Computed values

ZnSe, ruthenium-for-zinc substitution (Ru_Zn) by r2SCAN with HSE06 band edges => zero-phonon transition energy for electron capture by the q = +1 defect 1.30 eV, relaxation energy for electron capture in charge state +1 0.29 eV, avg. phonon energy (e⁻ capture at q = +1) 21 meV, lower limit of the Huang-Rhys parameter for electron capture at q = +1 13.9, configuration-coordinate crossing-point barrier for electron capture by the +1 charge state 0.87 eV, vertical emission energy for radiative electron capture by the +1 state 1.01 eV
Ba2YAlO5 [P21/c, No. 14], temp. 600 K by r²SCAN => phonon thermal conductivity (κ_ph) 1.3 W/m·K, k_L (no isotope scattering) 1.3 W/m·K, lattice thermal conductivity at a grain size of 100 nm 1.2 W/m·K, lattice contribution to the thermal diffusivity 0.52 mm²/s, constant-volume heat capacity 2.42 MJ/(m³ K), heat-capacity-weighted anharmonic linewidth-to-frequency ratio in percent 7.7
C6H8MnN2O4S [Cmcm, No. 63] by r2SCAN+rVV10 => mean atomic volume 9.0 Å3/atom; vs measured: volume = 9.43 Å³/atom (293 K, diffraction)
Tl3Mn2CrF9 [C2/m, No. 12] by r2SCAN+U shifted to the HSE06 gap => computed E_onset − E_g 0.72 eV, direct optical absorption onset E_onset at 10 μm⁻¹ 5.63 eV, linear absorption coefficient (direct transitions, 589 nm) 0.00 per μm, maximum theoretical PV efficiency for a 0.5-micrometer-thick absorber (direct absorption only) 2.5 %